Computed values

r2SCAN run on Zr2CSe in #160 finished: formation energy per atom = -1.37 eV per atom
r2SCAN+rVV10 run on RbNa2SbBr6 in #146 finished: formation energy per atom = -1.36 eV per atom
SevenNet-l3i5 (machine-learned potential) run on Ni2CuZn4 in #139 finished: formation energy per atom = -0.17 eV per atom
r2SCAN run on CrCoAs2 in #164 finished: formation energy per atom = -0.29 eV per atom
r2SCAN+U run on Ba2GdNpO6 in #225 finished: formation energy per atom = -3.41 eV per atom
r2SCAN run on ZrMnNiSi2 in #119 finished: formation energy per atom = -0.66 eV per atom
r2SCAN+U run on Cu2ThO4 in I41/a finished: formation energy per atom = -2.23 eV per atom
r2SCAN+U run on CsBa2PuO6 in P21/c finished: formation energy per atom = -2.71 eV per atom
r2SCAN run on NaAlF4 in Cmcm finished: formation energy per atom = -3.61 eV per atom
r2SCAN run on Ca3CoC4 in #12 finished: formation energy per atom = -0.15 eV per atom
revPBE run on LuFe2O4 in #166 finished: formation energy per atom = -1.88 eV per atom
r2SCAN run on KMgP7 in P212121 finished: formation energy per atom = -0.37 eV per atom
r2SCAN run on Mg2IrB6 in #55 finished: formation energy per atom = -0.32 eV per atom
PBE+D3 run on CdCl2-type NiCl2 (remark: D3 may have made this false) finished: formation energy per atom = -0.74 eV per atom; vs experimental value: formation enthalpy -75.5 kcal/mol (298 K)
MACE-MPA-0 (machine-learned potential) run on SrZn3Ga in #107 finished: formation energy per atom = -0.30 eV per atom
LDA run on Hg7S5SeTe in R3m (remark: doubtful: it includes the strain energy of another functional's geometry) finished: formation energy per atom = -0.22 eV per atom
r2SCAN run on Yb2Au3Sn2 in #166 finished: formation energy per atom = -0.74 eV per atom
r2SCAN run on Y3Ni2Sn4 in #12 finished: formation energy per atom = -0.68 eV per atom
HSE06 run on chalcopyrite MgSiAs2 in I-42d finished: formation energy per atom = -0.39 eV per atom
r2SCAN run on PbV2O6 in P-31m finished: formation energy per atom = -2.28 eV per atom; vs experimental value: PbV2O6 (Pnma): formation enthalpy -1842 kJ/mol, or -2.121 eV/atom (room-temperature solution calorimetry)
r2SCAN, corrected for spin-orbit coupling run on SrCd2Sb2 in P-3m1 finished: formation energy per atom = -0.65 eV per atom
r2SCAN run on Ni5AlAs2 in #71 finished: formation energy per atom = -0.32 eV per atom
r2SCAN+rVV10 run on KTlPbS2 in #12 finished: formation energy per atom = -0.73 eV per atom
r2SCAN run on LaIrSn in #189 finished: formation energy per atom = -0.88 eV per atom